Within MACE-MPA-0 (machine-learned potential), TiZnSn in #194 is found to have an average volume per atom of 17.6 Å3/atom.
CsSb2 in C2/m was studied in r²SCAN+rVV10, where its average volume per atom equals 43.0 Å3/atom.
MoMnNi2 in I4/mmm was studied in AM05, where its average volume per atom equals 11.6 Å3/atom.
Y₂HfIn₃ in #123 was studied in WC, where its average volume per atom equals 23.7 Å3/atom.
Within r²SCAN+U, KFeCl₃ in #62 is found to have an average volume per atom of 23.9 Å3/atom. When it is measured, the volume is 23.71 Å³/atom (diffraction).
Be3N2 in Pn-3m (no spin) was studied in r²SCAN, where its average volume per atom equals 6.7 Å3/atom. Experiment gives Be3N2 (Ia-3) a volume of 6.75 Å³/atom (diffraction).
K₃BaNb₄O₁₂ in #229 was studied in r²SCAN, where its average volume per atom equals 13.0 Å3/atom.
In5NP2As2 in R3m (at 2 GPa) was studied in DFT-LDA, where its average volume per atom equals 23.3 Å3/atom.